Calculated properties

Ni8Ga7Ge (R3) by r²SCAN → volume 12.2 Å^3/atom
tetragonal Co2NbSi2Ta (No. 115), (001) plane strained biaxially by -1.5% by GGA-PBEsol → volume 14.2 Å^3/atom
AuAlSe2 (I-42d) by GGA-PBEsol → volume 23.8 Å^3/atom
orthorhombic Ba2HfSSeTe2 (No. 71) by CHGNet 0.3.0 (machine-learned potential) → volume 33.4 Å^3/atom
rhombohedral AgB2Cl8K (No. 148) by r²SCAN → volume 23.3 Å^3/atom
tetragonal GaInSb2 (No. 129) by r²SCAN → volume 26.3 Å^3/atom
orthorhombic C4H6N2Te2Pb (No. 59), at 1 GPa by HSE06+D3 → volume 15.9 Å^3/atom
MgIn2 (I4/mmm), +3% uniaxial strain along [110] by DFT-LDA → volume 22.5 Å^3/atom
hexagonal strontium nickelate, (11-20) plane strained biaxially by +0.8% by GGA-PBEsol → volume 11.8 Å^3/atom
tetragonal Bi2Cr2Ra (No. 139), at 2 GPa by r²SCAN → volume 28.9 Å^3/atom
tetragonal AsPd2SiSr (No. 107) by r²SCAN → volume 19.0 Å^3/atom
wurtzite-stannite copper cadmium germanium selenide by r²SCAN → volume 23.1 Å^3/atom
tetragonal InPd2Pu2 (No. 127) by r²SCAN → volume 22.9 Å^3/atom
tetragonal BiNbO4 (bismuth niobate) (No. 141) by GGA-PBEsol → volume 15.5 Å^3/atom [observed: BiNbO4 (P-1): volume 13.55 Å³/atom (diffraction)]
tetragonal BaCaZn (No. 107) by r²SCAN → volume 36.5 Å^3/atom
hexagonal Co3Ta (No. 194) by HSE → volume 11.5 Å^3/atom [observed: Co3Ta (Pm-3m): volume 12.36 Å³/atom (diffraction)]
tetragonal N2TaTi2W (No. 99) by HSE → volume 12.2 Å^3/atom
rhombohedral Cd2HN (No. 166) by vdW-DF3-opt1 → volume 13.4 Å^3/atom
β1-F6K2Th by r²SCAN → volume 15.8 Å^3/atom
Y7Ir2S2 (Imm2) by r²SCAN → volume 24.1 Å^3/atom
monoclinic Ca2Ga3Mg (No. 8) by r²SCAN → volume 22.6 Å^3/atom
monoclinic BiMgRbTe3 (No. 11) by r2SCAN+rVV10 → volume 37.9 Å^3/atom
triclinic GeO14Sc4Si3 (No. 1) by r²SCAN → volume 11.7 Å^3/atom
triclinic BaMo3O18Sr8 (No. 1) by r²SCAN → volume 14.4 Å^3/atom